Calculated properties

## Ba-Ca-Ag compound BaCaAg (space group No. 107)
DFT-r2SCAN results
cohesive energy of the solid: 2.49 eV/atom
volumetric mass density: 4.30 g/cm3

## PdCuAuZn (space group F-43m)
DFT-r2SCAN results
average partial charge on palladium by Bader partitioning: -0.31 e
average partial charge on copper by Bader partitioning: 0.29 e
average partial charge on gold by Bader partitioning: -0.56 e
average partial charge on zinc by Bader partitioning: 0.59 e

## K2Te2 (space group P-62m)
r²SCAN+rVV10 and r²SCAN results
effective LO phonon energy ħω_LO: 16 meV

## cubic spinel Zn2GeO4 (space group Fd-3m)
DFT-r2SCAN results
average volume per atom: 10.3 A^3/atom
experiment: Zn2GeO4 (R-3): volume 13.41 Å³/atom (diffraction)

## Ba4Pd4Li3CuZn4 (space group No. 160)
DFT-r2SCAN results
density of states within about 0.4 eV of the Fermi energy: 0.498 states/eV per atom
arithmetic mean of the Voigt and Reuss shear moduli: 14.97 GPa
VRH-averaged elastic modulus E: 40.12 GPa
elastic stiffness c11: 79.51 GPa
elastic stiffness c12: 42.41 GPa
elastic stiffness c13: 21.50 GPa

## Ru4Si3(001)/rhombohedral InSe(0001) interface
r²SCAN+rVV10 results
remark: this method failed a lab check: work of separation
work of interfacial separation: 0.692 J m⁻²

## I4/mmm WSi2(101) on Pnma YF3(010)
r²SCAN+rVV10 results
shortest film–substrate distance: 2.68 angstrom
interface dipole potential: 0.51 eV

## Ca-Rh-In compound Ca3RhIn2 (space group No. 15)
DFT-r2SCAN results
nearest-neighbour Ca–Rh distance: 2.66 angstrom
nearest-neighbour spacing d(In–In): 2.79 angstrom

## 2H-tungsten diselenide, defect pair of Mo on the W site and a W-site vacancy (Mo(W)–V(W))
DFT-r2SCAN results
acceptor ionization energy (0/1-): 0.28 eV
(1-/2-) charge transition level above the VBM: 0.71 eV
(2-/3-) charge transition level above the VBM: 1.14 eV

## Au-In compound Au4In (space group No. 12)
DFT-r2SCAN results
Au 5d orbital occupancy per atom: 9.7
Au 5d-band center vs. E_F (occupied states): -4.58 eV
In 5s orbital occupancy per atom: 1.3
In 5s-band center vs. E_F (occupied states): -6.23 eV
In 5p orbital occupancy per atom: 2.4
In 5p-band center vs. E_F (occupied states): -4.29 eV

## CsTaS4 (cesium tantalum sulfide) (space group No. 4)
G₀W₀@r²SCAN results
min. E_g^dir (G0W0, r2SCAN start): 2.91 eV
G₀W₀/r²SCAN gap difference E_g(direct) − E_g(fundamental): 0.05 eV

## Al3S4 (aluminum sulfide) (space group No. 227), spin-orbit: if heavy
DFT-r2SCAN results
logarithmic average phonon frequency ω_log in r2SCAN, including any spin-orbit correction: 20.3 meV
London magnetic penetration depth of the defect-free crystal (r2SCAN plus any SOC correction): 53 nm
clean-limit coherence length (r2SCAN, with any SOC correction): 1879 nm
λ × mean-squared phonon energy from r2SCAN (SOC correction included, if any): 361 meV²

## Rh(001) in contact with Al2SiO5(001)
r²SCAN+rVV10 with HSE06 band edges results
electron injection barrier: 3.89 eV

## Lu3SnC (lutetium tin carbide) (space group No. 221)
DFT-r2SCAN results
mean Bader atomic volume of lutetium: 16.0 Å3
mean Bader atomic volume of tin: 40.6 Å3
mean Bader atomic volume of carbon: 17.1 Å3

## Sr2InN (strontium indium nitride) (space group No. 11)
r²SCAN+rVV10 results
average volume per atom: 27.2 A^3/atom

## CuSn2SeS3 (space group No. 166)
DFT (LDA) results
density of states within about 0.4 eV of the Fermi energy: 0.341 states/eV per atom

## Mg14FeSn (space group P-6m2)
DFT-r2SCAN results
energy above the convex hull: 97 meV atom⁻¹
cohesive energy of the solid: 1.94 eV/atom
volumetric mass density: 2.48 g/cm3
formation energy with SOC: 0.049 eV/atom

## NaPr3Ge4O13 (space group P-1)
DFT-r2SCAN results
bulk modulus K: 102 GPa

## C10H4Br2N4S4 (space group No. 14)
r²SCAN+rVV10 results
electron DOS mass m_de: 2.8 mₑ
effective density of states in the conduction band at 300 K: 1.2e+20 cm⁻³
splitting between the lowest and second-lowest conduction bands: 0.35 eV
valence-band hole effective mass: 1.4 mₑ
hole density-of-states effective mass: 2.5 mₑ
N_v at 300 K: 9.7e+19 cm⁻³

## BiN2F5 (space group No. 71)
r²SCAN+D3(BJ) results
heat of formation: -1.46 eV/atom

## Pt(110)/cubic GaN(110) contact
r²SCAN+rVV10 with HSE06 band edges results
remark: this method failed a lab check: a barrier's change between two metals on one substrate
electron injection barrier: 1.24 eV
hole injection barrier: 1.77 eV
experiment: Pt on GaN: Schottky barrier for electrons 1.13 eV (n-type), Schottky barrier for holes 1.4 eV (chemically cleaned, air-exposed surface, SXPS)

## K3Sc3UTe8 (space group R-3m)
r²SCAN+rVV10 results
energy above the convex hull: 22 meV atom⁻¹
cohesive energy of the solid: 4.14 eV/atom
volumetric mass density: 4.88 g/cm3
formation energy with SOC: -1.370 eV/atom

## CuAsO4 (space group No. 12)
r²SCAN+rVV10 results
electron affinity E_EA of the free-standing monolayer: 7.39 eV
monolayer thickness excluding van der Waals radii: 2.27 angstrom
d_interlayer (bulk): 3.91 angstrom
minimum interatomic separation between neighbouring layers: 2.86 angstrom

## Ca2GaSnN (calcium gallium tin nitride) (space group No. 11)
DFT-r2SCAN results
λ at the reflectance dip: 670 nm
R at the reflectance dip: 37 %

## stannite Cu2HgSiTe4, temperature: 300
DFT-r2SCAN results
largest eigenvalue of κ_lat (r2SCAN, phonon BTE, T = 300 K): 2.69 W/m-K
lattice contribution to the thermal conductivity at 300 K (directional average, single isotope per element, r2SCAN + BTE): 2.53 W/m-K
relative weight of four-phonon processes in the scattering of heat-conducting phonons at 300 K (r2SCAN Boltzmann transport): 20.2 %
MFP below which phonons contribute 50% of κ_lat at 300 K (r²SCAN, BTE): 122.0 nm
lattice contribution to the thermal conductivity along a at 300 K (Boltzmann transport, r2SCAN functional): 2.69 W/m-K
b-axis lattice thermal conductivity at 300 K from the Boltzmann transport equation with r2SCAN: 2.69 W/m-K

## ferric vanadate (space group No. 12)
DFT-HSE06 results
remark: not the ground state
largest single-site spin moment (m_max): 4.125 μB
experiment: FeVO4 (P-1): ordered moment 4.51 μB (for Fe, the largest of three sites, along the ellipse's major axis, at 2 K, by neutron diffraction)

## RbSmO2 (rubidium samarium oxide) (space group No. 166), Sm on the Rb site (Sm(Rb))
r²SCAN with HSE06 band edges results
remark: further charges may be stable
0–0 transition energy for hole capture starting from charge state +1: 4.21 eV
relaxation energy for hole capture in charge state +1: 1.11 eV
average vibrational quantum for hole capture by a center of charge +1: 39 meV
HR factor S, lower limit (h⁺ capture, charge state +1): 28.5
classical hole capture barrier (q = +1): 2.14 eV
emission peak energy for radiative hole capture in charge state +1: 3.09 eV

## Tl3ZnBr5 (thallium zinc bromide) (space group No. 140)
r²SCAN shifted to the HSE06 gap+SOC results
static refractive index n(0): 2.21
optical permittivity ε_opt: 4.89
refractive index n (λ = 589 nm): 2.33
long-wavelength Δn: 0.048
Δn at 589 nm: 0.066
Abbe's number: 13

## LaPdAl (space group P-62m)
DFT-r2SCAN results
hyperbolic bandwidth: 0.00 eV
interband ε_2 averaged over 800–2500 nm: 39

## Cr-Ni-Pd compound CrNiPd4 (space group No. 12)
DFT-r2SCAN results
orbital-resolved DOS at E_F for Cr 3d (eV⁻¹ per Cr atom): 1.28
orbital-resolved DOS at E_F for Ni 3d (eV⁻¹ per Ni atom): 1.25
orbital-resolved DOS at E_F for Pd 4d (eV⁻¹ per Pd atom): 0.55

## InGaRhS4 (indium gallium rhodium sulfide) (space group No. 74)
DFT-r2SCAN results
zz component of the In electric-field-gradient tensor in its principal axis system: -3.86 ×10²¹ V/m²
asymmetry parameter η of the In EFG tensor: 0.22
magnitude of the In quadrupole coupling constant: 72.0 MHz
highest zero-field quadrupole resonance frequency of the In nuclei: 12.0 MHz
zz component of the Ga electric-field-gradient tensor in its principal axis system: 0.53 ×10²¹ V/m²
asymmetry parameter η of the Ga EFG tensor: 0.53

## GaAlP2 (space group I-42d), Al vacancy
r²SCAN with HSE06 band edges results
remark: further charges may be stable
(2-/3-) charge transition level above the VBM: 1.68 eV
(2-/3-) charge transition level below the CBM: 0.61 eV